Computed values

Within HSE06 hybrid DFT, Li3H2F (Immm, orthorhombic) is found to have a calculated min. direct gap of 6.24 eV. Within HSE06 hybrid DFT, LiNbO3-type MgGeO3 is found to have a calculated min. direct gap of 4.71 eV. In experiments on MgGeO3 (Pbca), the optical gap is 5.68 eV (polycrystal, 295 K, diffuse reflectance). ordered K0.5Na0.5MgH3 (Fm-3m, cubic) was studied in HSE06 hybrid DFT, where its calculated min. direct gap equals 4.25 eV. LiBiAc2I6 (Cm) was studied in HSE06 hybrid DFT, where its calculated min. direct gap equals 1.12 eV.